compound  space group  system  functional  remark  volume [Å³/atom]  experimental value
TaW2Mo  No. 71  -  PET-OMat-S (machine-learned potential)  -  16.5  -
SnPbBi2O4Cl2  No. 38  -  MACE-MPA-0 (machine-learned potential)  -  20.0  -
In4NAs3  No. 156  at 6 GPa  AM05  -  23.0  -
Cd2I3Cl3  No. 5  -  PBEsol  doubtful  42.1  -
C8F8  No. 88  -  r2SCAN+rVV10  -  11.8  volume = 12.62 Å³/atom (125 K, diffraction)
MgSbF5  No. 14  -  r2SCAN+rVV10  -  13.4  -
NaLaMn2O6  No. 51  -  r2SCAN+U  -  10.7  -
barium magnesium fluoride  No. 36  -  rev-vdW-DF2  -  14.7  volume = 14.43 Å³/atom (10 K, diffraction)
CoRuCuAl2  No. 99  1/1 SL  r2SCAN  -  12.3  -
Cs3As5O9  No. 157  -  r2SCAN  -  22.7  volume = 21.95 Å³/atom (diffraction)
Cs3Cl2Br  No. 164  -  HSE06  -  45.5  -
CsK2CeBr6  No. 14  -  r2SCAN+U  -  41.5  -
Zr2NS  No. 194  -  r2SCAN  -  15.0  -
BeO  P63/m  -  PBEsol  -  8.2  BeO (P63mc): volume = 6.90 Å³/atom (diffraction)
MnCoB  No. 46  -  AM05  -  8.5  -
Ni3SiO6  No. 146  -  r2SCAN+U  -  8.9  -